- B11 TiAu (P4/nmm): MS2 formation energy per atom -0.5 eV/atom
- Zn<sub>2</sub>Ga<sub>3</sub>Al<sub>6</sub> (R-3m): r²SCAN elastic stiffness constant C<sub>11</sub> 108 GPa, elastic stiffness constant C<sub>12</sub> 64.7 GPa, elastic stiffness constant C<sub>13</sub> 66.8 GPa, elastic stiffness constant C<sub>33</sub> 111 GPa, elastic stiffness constant C<sub>44</sub> 18.7 GPa, elastic stiffness constant C<sub>14</sub> -1.7 GPa
- MgY<sub>2</sub>SiO<sub>6</sub> (R-3): PBEsol volume per atom 10 Å^3/atom
- K2NiF4-type Ca2SiO4 (I4/mmm), N on O's site, site 4c at 0 0.5 0, in the growth that favours it most: r2SCAN with HSE06 band edges E<sub>form</sub> at the VBM (q = 0) 1.95 eV, E<sub>form</sub> at the VBM (q = -1) 4.24 eV
- TaW2Ru (Pm): HSE12s volume per atom 16 Å^3/atom
- Mn3Fe2Ge3 (Fmmm): rVV10 volume per atom 12 Å^3/atom
- Ba10Sn5Te14S6 (Pm): r2SCAN+rVV10 distance between the nearest tin and sulfur atoms 2.42 angstrom, distance between the nearest tin and tellurium atoms 2.73 angstrom, distance between the nearest barium and sulfur atoms 3.05 angstrom
- NbMo3Se4Te4 (P3m1), Cr substituting for Mo (next to 6 Se), 1 in 9: r²SCAN highest spin moment of any atom 2.361 μB
- (001) wolframite-type gallium orthoniobate surface, 7.4 Å film: TM CBM depth below vacuum 3.9 eV
- BiCu<sub>3</sub>Co<sub>4</sub>O<sub>12</sub> (Im-3): r2SCAN+U modulus of rigidity 131 GPa, Young's modulus 332 GPa, Poisson ratio (ν) 0.27, ρ<sub>calc</sub> 7.56 g/cm³, hydrostatic bulk modulus 243 GPa, universal anisotropy index (5G_V/G<sub>R</sub> + K<sub>V</sub>/K<sub>R</sub> − 6) 0.12
- TiSi on ZnTe(110): r²SCAN interface energy per unit area 0.940 J/m2
- Dy2Mn3Cu9P7 (P-6): r²SCAN maximum sphere-projected spin moment m<sub>s</sub> without 4f moments 3.93 μB
- Sr<sub>4</sub>Bi<sub>2</sub>O (I4mm), conduction electrons: r2SCAN + SOC (remark: The undoped crystal's own electrons and holes change the coefficient by 10 μV/K or more up to 10¹⁸ per cm³ at 900 K, and the second set's often at heavier doping and lower temperature too. Those values hang on the gap, and on giving electrons and holes the same relaxation time. r2SCAN usually makes a gap too narrow. HSE06 gives these bands a gap of 0.88 eV) max. power factor/τ (T = 300 K) 3.6 ×10¹⁰ W/(m K² s), max. power factor/τ (T = 600 K) 13 ×10¹⁰ W/(m K² s), max. power factor/τ (T = 900 K) 26 ×10¹⁰ W/(m K² s)
- diantimony trioxide (Pccn), -0.75% uniaxial strain along [001]: PBEsol volume per atom 16 Å^3/atom [measured: unstrained Sb2O3 (Pccn): volume 16.50 Å³/atom (diffraction)]
- BaHfSi2O7 (C2): r²SCAN n(Ba 5p) per atom summed over filled states 5.9, centre of gravity of the occupied Ba 5p states with respect to the top of the valence band -9.82 eV, n(Hf 5d) per atom summed over filled states 1.7, centre of gravity of the occupied Hf 5d states with respect to the top of the valence band -3.31 eV, n(Si 3p) per atom summed over filled states 0.9, centre of gravity of the occupied Si 3p states with respect to the top of the valence band -4.10 eV
- β-gallia, point defect Na<sub>Ga</sub>, site 4i at 0.34 0 0.19: DD-RSH-CAM zero-phonon transition energy for electron capture by the q = -1 defect 2.86 eV, Franck–Condon relaxation energy on electron trapping by the -1 charge state 1.46 eV, ⟨ħω⟩ (e⁻ capture, initial q = -1) 53 meV, lower limit of the Huang-Rhys parameter for electron capture at q = -1 27.7, classical activation energy for non-radiative electron capture by a centre of charge -1 0.34 eV, PL band maximum ħω_max for radiative capture of a CBM electron in charge state -1 1.40 eV
- Cu2Ga2Te3Se (C2), (11-1) surface, ending in CuTe over GaTe, from the bulk band edges: r2SCAN+rVV10 surface IP 4.8 eV
- La<sub>2</sub>Ni<sub>3</sub>Al<sub>5</sub> (Ibam): r²SCAN n(Al 3p) per atom summed over filled states 2.2, occupied Al 3p band centre relative to E<sub>F</sub> -2.85 eV
- CoBe (Pm-3m): r²SCAN ρ<sub>calc</sub> 6.62 g/cm³, atomization energy per atom 4.44 eV/atom, DOS at E<sub>F</sub> 0.848 per eV per atom [measured: density 6.307 g/cm³ (X-ray density)]
- potassium lead chloride (P2<sub>1</sub>/c): r²SCAN formation energy per atom -1.6 eV/atom
- Cu<sub>2</sub>ZnGa<sub>2</sub>S<sub>5</sub> (Cm), +2.4% biaxial strain in the (010) plane, other dimensions held: HSE06 theoretical lowest direct bandgap 1.519 eV
- CaLa6Rh4 (P1): r²SCAN distance between the nearest lanthanum and rhodium atoms 2.63 angstrom, distance between the nearest calcium and rhodium atoms 2.91 angstrom
- MgNiB<sub>4</sub> (Pbam): r²SCAN interband imaginary permittivity ε″ at 0.5 eV 41, interband imaginary permittivity ε″ at 0.75 eV 27, interband imaginary permittivity ε″ at 1 eV 16, interband imaginary permittivity ε″ at 1.25 eV 13, interband imaginary permittivity ε″ at 1.5 eV 12, interband imaginary permittivity ε″ at 2 eV 12
- Bi2In2Te5 (P-3m1): r2SCAN+rVV10 plasma energy ħω_p 3.18 eV, root-mean-square Fermi velocity 5.50 ×10⁵ m/s, resistivity–mean free path product (ρλ) 28.0 ×10⁻¹⁶ Ω m², minimum plasma energy ħω_p 2.76 eV, maximum Drude plasma frequency 3.37 eV, ρλ product along the best axis 25.4 ×10⁻¹⁶ Ω m²
- manganese(II) chromite (Fd-3m): r2SCAN+U convex hull distance ΔE<sub>hull</sub> 0.0 meV atom⁻¹, ρ<sub>calc</sub> 4.91 g/cm³ [measured: density 4.952 g/cm³ (spinel, X-ray)]
- PdRhTe<sub>4</sub> (P2/m): r2SCAN+rVV10 N(E<sub>F</sub>) including spin-orbit coupling 0.33 per eV per atom
- TiVTaC<sub>3</sub> (Imm2): SevenNet-l3i5 (machine-learned potential) formation energy per atom -0.7 eV/atom
- La3NiAlS7 (P63): r²SCAN volume per atom 23 Å^3/atom
- Zn<sub>2</sub>Pt<sub>3</sub>O<sub>8</sub> (C2/m): r²SCAN cohesive energy with SOC 4.09 eV/atom
- Sc2Ir2B (P4/mbm): r²SCAN total magnetic moment per atom 0.0 μB per atom
- Rh₂HfMg (P4/mmm, no. 123): r²SCAN hafnium 5d density of states at the Fermi energy per eV per hafnium atom 0.17, rhodium 4d density of states at the Fermi energy per eV per rhodium atom 0.069
- (10-2) CoNi<sub>3</sub>Si<sub>4</sub> surface (P2<sub>1</sub>/m), no spin: r²SCAN E<sub>surf</sub> 2.2 J/m2